When Sc₆Pd₅Sb in Cmmm is calculated with r2SCAN, the Im ε_inter at ħω = 3 eV is 6.6 and the Im ε_inter at ħω = 5 eV is 13. We ran r2SCAN on RuPd3Co2Si3 in Amm2 and found that its polycrystalline longitudinal sound velocity is 5.658 km/s, its transverse acoustic velocity v_T in polycrystalline form is 2.833 km/s and its θ_D from the mean sound velocity is 400.4 K. We ran r2SCAN on AuAsO2 in P21/m (remark: doubtful: this method may have relaxed the cell to another structure than the given one) and found that its ε(0) is 12.5. When Au₂GeTe₂Se in Imm2 is calculated with r2SCAN+rVV10, the volume is 28.1 A^3/atom. We ran r2SCAN on Ti2Pt4Cu3 in C2/m and found that its ħω_p is 3.52 eV, its Fermi-surface rms average of v_F is 3.77 ×10⁵ m/s, its ρ·λ is 15.8 ×10⁻¹⁶ Ω m², its ω_p,min is 2.81 eV, its largest principal plasma frequency is 3.98 eV and its resistivity–mean free path product along the best axis is 13.0 ×10⁻¹⁶ Ω m². When Ni₂SiO₅ in C2 is calculated with r2SCAN+U, the largest atomic magnetic moment is 1.68 μB, the J_s is 0.00 T and the energy of the lowest non-ferromagnetic order relative to the ferromagnetic state is -77 meV per magnetic atom. When IrPd₅Zn₆ in Cmmm is calculated with r2SCAN, the Bader volume averaged over Ir sites is 18.9 Å3, the Bader volume averaged over Pd sites is 16.4 Å3 and the Bader volume averaged over Zn sites is 10.8 Å3. When Ca2YCu9 in P63/mmc is calculated with r2SCAN, the product of resistivity and electron mean free path along the least favourable axis is 19.2 ×10⁻¹⁶ Ω m². When W₈Hg in I4/mmm is calculated with GFN1-xTB (tight binding), the volume is 17.1 A^3/atom. We ran r2SCAN+rVV10 on CdS in R3m and found that its G-modulus is 15.9 GPa, its modulus of elasticity in tension is 44.1 GPa, its Poisson's ratio σ is 0.38, its density is 4.79 g cm⁻³, its inverse volume compressibility is 63.0 GPa and its universal anisotropy index A^U is 0.53. In the lab, CdS (P63mc) shows a Young's modulus of 45 GPa and a Poisson's ratio of 0.364 (isotropic average of measured elastic constants). In the lab, CdS (greenockite, P63mc) shows a bulk modulus of 60.7 GPa (single crystal, 298 K, adiabatic, constant electric field). In the lab, CdS (hexagonal, P63mc) shows a shear modulus of 15 GPa (polycrystal, 293 K) and a density of 4.8 g/cm³. When LaNiGe₃ in I4mm is calculated with r2SCAN, the Im ε_inter at ħω = 0.5 eV is 44, the Im ε_inter at ħω = 0.75 eV is 31, the Im ε_inter at ħω = 1 eV is 36, the Im ε_inter at ħω = 1.25 eV is 31, the Im ε_inter at ħω = 1.5 eV is 37 and the Im ε_inter at ħω = 2 eV is 26. When CdC₂H₃PO₃·H₂O in Pmn2₁ is calculated with r2SCAN+rVV10, the Pugh's ratio B/G is 1.65, the compressional wave velocity is 3.49 km/s, the transverse wave speed c_T is 2.02 km/s, the Debye velocity is 2.24 km/s, the Debye temperature is 310 K and the minimum phonon thermal conductivity is 0.90 W/(m K). We ran r2SCAN+rVV10 on Rb4Ta2S11 in Pca21 and found that its energy above the convex hull is 3 meV per atom, its E_coh is 4.27 eV per atom, its density is 3.79 g cm⁻³ and its E_form (SOC) is -1.104 eV per atom. When Pm-3n Nb3Te(110) on Fm-3m K2S(110) is calculated with r2SCAN+rVV10 with HSE06 band edges (remark: this method failed a lab check: a barrier's change between two metals on one substrate), the electron injection barrier is 0.431 eV and the hole injection barrier is 2.92 eV. When CaYAgSe₃ in Cmcm is calculated with r2SCAN, the electron effective mass for density of states calculations is 1.0 mₑ, the effective density of states in the conduction band at 300 K is 2.6e+19 cm^-3, the CB1–CB2 separation is 0.13 eV, the m_h* is 0.75 mₑ, the m_dh* is 0.94 mₑ and the VB effective density of states at 300 K is 2.3e+19 cm^-3. We ran SevenNet-l3i5 (machine-learned potential) on Sc₃NiAl₅ in P-62m and found that its formation energy per atom is -0.56 eV per atom. We ran HSE06 on Rb₃Ag₂NiCl₈ in P-3m1 and found that its maximum absolute local magnetic moment on Ni (atomic-sphere integration) is 1.52 μB and its maximum absolute local magnetic moment on Ag (atomic-sphere integration) is 0.11 μB. When a (1 0 0) slab of CdSnO₃ in Pnma (11.2 Å film) is calculated with LDA, the surface ionization potential is 6.64 eV. We ran r2SCAN on SrTaO2N in Ama2 and found that its minimum Ta–N interatomic distance is 1.96 Å, its minimum Ta–O interatomic distance is 1.99 Å and its minimum Sr–O interatomic distance is 2.55 Å. We ran r2SCAN on Y2RhSi in Amm2 and found that its Im ε_inter at ħω = 3 eV is 9.7 and its Im ε_inter at ħω = 5 eV is 6.5. When NiAu₁₄Sn in Amm2 is calculated with r2SCAN, the formation energy per atom is 0.03 eV per atom. When ZnScGaZrN₄ in P3m1 is calculated with r2SCAN, the volume is 11.8 A^3/atom. We ran r2SCAN on TmPtAs in P6₃/mmc and found that its minimum Pt–As interatomic distance is 2.47 Å, its minimum Tm–Pt interatomic distance is 2.97 Å and its minimum Tm–As interatomic distance is 2.99 Å. When Rb₂TiO₃ in Cmce is calculated with r2SCAN, the average Rb vibrational frequency ω_av is 82 cm^-1, the average Ti vibrational frequency ω_av is 379 cm^-1 and the average O vibrational frequency ω_av is 367 cm^-1. We ran rMGGAC on NbMoSi in P-62m and found that its density of states within about 0.4 eV of the Fermi energy is 0.394 states/eV per atom. When CeNiSn in P6₃/mmc is calculated with HSE06, the calculated VBM–CBM gap is 0.00 eV. We ran rev-vdW-DF2 on ordered Hf₀.₅Zr₀.₅SeTe in P-3m1 and found that its density is 6.918 g cm⁻³, its average nearest-neighbor distance is 2.791 Å, its cell length a is 3.830 Å, its unit cell dimension c is 12.90 Å and its average Zr-site bond length (6 nearest neighbors) is 2.713 Å. We ran r2SCAN+rVV10 on ZrSn₂S₆ in P-31m and found that its volume is 23.4 A^3/atom. We ran HSE06 on BaTeS₃ in Pna2₁ and found that its calculated lowest direct bandgap is 2.00 eV, its calculated fundamental gap including spin–orbit effects is 1.87 eV and its calculated smallest same-k valence-to-conduction gap with SOC is 1.87 eV. We ran HSE06 on SrNbNiAs2 in I-4m2 and found that its density of states within about 0.2 eV of the Fermi energy is 0.518 states/eV per atom. We ran r2SCAN on LaIr₂GeP in P4/nmm and found that its La-5d N(E_F) per eV per La atom is 0.56, its La-4f N(E_F) per eV per La atom is 0.085, its Ir-5d N(E_F) per eV per Ir atom is 0.36, its Ge-4s N(E_F) per eV per Ge atom is 0.066, its Ge-4p N(E_F) per eV per Ge atom is 0.23 and its P-3p N(E_F) per eV per P atom is 0.26. We ran r2SCAN+rVV10 on glassy Ga–As–S (30 at.% Ga, 5 at.% As and 65 at.% S) (remark: a learned potential made the glass) and found that its density is 3.186 g cm⁻³, its modulus of elasticity in tension is 31.692 GPa, its ⟨CN⟩ is 2.923, its average bond length is 2.286 Å and its formation energy is -0.477 eV per atom.